Computed values

| Crystal | Space group | experiment | Theory | Remark | Result |
|---|---|---|---|---|---|
| silver cadmium chloride (Ag3Cd2Cl8) | No. 12 | - | r2SCAN+rVV10 | - | computed least direct gap 0.26 eV |
| calcium scandium niobium oxide (Ca2ScNbO6) | No. 14 | - | hybrid DFT (HSE06) | - | computed least direct gap 4.97 eV; density 4.29 g/cm³; energy above competing phases -21 meV/atom |
| CsZn2(BO3)Cl2 | No. 155 | - | GW (G0W0@r2SCAN) | - | computed least direct gap 7.49 eV; quasiparticle weight at valence top 0.80; quasiparticle weight at conduction bottom 0.86; computed band gap with spin-orbit coupling 6.95 eV; computed least direct gap with spin-orbit coupling 7.49 eV |
| CaCuP2O7 | No. 2 | - | hybrid DFT (HSE06) | - | computed least direct gap 4.19 eV |
| cesium rubidium iron fluoride (CsRbFeF6) | No. 119 | - | hybrid DFT (HSE06) | - | computed least direct gap 2.07 eV |
| C10H5BrF6O3S | No. 2 | - | hybrid DFT (HSE06) | - | computed least direct gap 4.03 eV; computed band gap with spin-orbit coupling 3.93 eV |
| orthorhombic I | Cmce | band gap 1.3 eV | hybrid DFT (HSE06) | - | computed least direct gap 1.97 eV |
| KScSeS | No. 160 | - | HSE06+D3 | - | computed least direct gap 3.28 eV; computed band gap with spin-orbit coupling 2.19 eV; density 3.49 g/cm³; energy above competing phases 6 meV/atom |
| B1 LiCl | - | band gap 9.4 eV (NaCl structure) | RPBE | - | computed least direct gap 6.18 eV |
| Na2Co(NO3)4 | No. 14 | - | r2SCAN+U | - | computed least direct gap 3.77 eV |
| AlSiPo | No. 166 | - | hybrid DFT (HSE06) | - | computed least direct gap 1.39 eV; computed band gap with spin-orbit coupling 1.00 eV; computed least direct gap with spin-orbit coupling 1.06 eV |
| Rb2MnFe(CN)6 | R-3m | - | hybrid DFT (HSE06) | - | computed least direct gap 4.91 eV |
| barium dysprosium selenide (BaDy2Se4) | No. 62 | - | hybrid DFT (HSE06) | 4f levels left out | computed least direct gap 2.09 eV |
| KSr2IO6 | No. 14 | - | hybrid DFT (HSE06) | - | computed least direct gap 4.89 eV; computed band gap with spin-orbit coupling 4.69 eV; computed least direct gap with spin-orbit coupling 4.90 eV |
| BaVAsO6 | No. 149 | - | hybrid DFT (HSE06) | - | computed least direct gap 2.93 eV; computed band gap with spin-orbit coupling 2.92 eV |
| sodium strontium protactinium sulfide (Na2SrPaS4) | No. 119 | - | hybrid DFT (HSE06) | - | computed least direct gap 2.06 eV |
| ZrSnTe3 | C2/m | - | hybrid DFT (HSE06) | - | computed least direct gap 1.03 eV; density 5.77 g/cm³ |
| thallium barium osmium oxide (TlBa2OsO6) | No. 12 | - | hybrid DFT (HSE06) | - | computed least direct gap 1.12 eV |
| CaMgTe2 | R-3m | - | r2SCAN+rVV10 | - | computed least direct gap 3.11 eV; computed band gap with spin-orbit coupling 1.91 eV |
| silver nickel vanadium selenide (Ag2NiVSe4) | No. 111 | - | hybrid DFT (HSE06) | - | computed least direct gap 1.38 eV |
| NbHSe2 | No. 160 | - | hybrid DFT (HSE06) | - | computed least direct gap 2.51 eV; computed band gap with spin-orbit coupling 1.93 eV |
| KCrOsO6 | P312 | - | hybrid DFT (HSE06) | - | computed least direct gap 1.34 eV; computed band gap with spin-orbit coupling 1.14 eV |
| calcium platinum hydride (Ca2PtH4) | No. 59 | - | hybrid DFT (HSE06) | - | computed least direct gap 1.78 eV; computed band gap with spin-orbit coupling 1.56 eV; computed least direct gap with spin-orbit coupling 1.77 eV |
| Sc2O2S | No. 194 | - | hybrid DFT (HSE06) | - | computed least direct gap 3.78 eV; computed band gap with spin-orbit coupling 3.16 eV |
| francium silver plutonium sulfide (FrAgPuS3) | No. 63 | - | hybrid DFT (HSE06) | - | computed least direct gap 1.47 eV |
| ScPSe3S | No. 2 | - | hybrid DFT (HSE06) | - | computed least direct gap 1.98 eV; computed band gap with spin-orbit coupling 1.88 eV |
| C10H20I2N2O2Si2 | P21/c | - | hybrid DFT (HSE06) | - | computed least direct gap 4.40 eV; computed band gap with spin-orbit coupling 4.13 eV; computed least direct gap with spin-orbit coupling 4.13 eV |
| Mg2ZnMnO4 | I-42m | - | hybrid DFT (HSE06) | - | computed least direct gap 2.67 eV |
| Ni3Fe4(PO4)6 | No. 2 | - | hybrid DFT (HSE06) | - | computed least direct gap 3.51 eV |
| In4SnSe4 | Pa-3 | band gap 1.6 eV (powder, diffuse reflectance UV-visible spectroscopy) | hybrid DFT (HSE06) | - | computed least direct gap 1.72 eV; computed band gap with spin-orbit coupling 1.57 eV; computed least direct gap with spin-orbit coupling 1.57 eV |
| Li2TaO3 | C2/m | - | hybrid DFT (HSE06) | - | computed least direct gap 2.04 eV; computed band gap with spin-orbit coupling 1.46 eV; computed least direct gap with spin-orbit coupling 2.03 eV |
| BaZn2(AsO4)2 | No. 148 | - | hybrid DFT (HSE06) | - | computed least direct gap 4.79 eV; computed band gap with spin-orbit coupling 4.79 eV |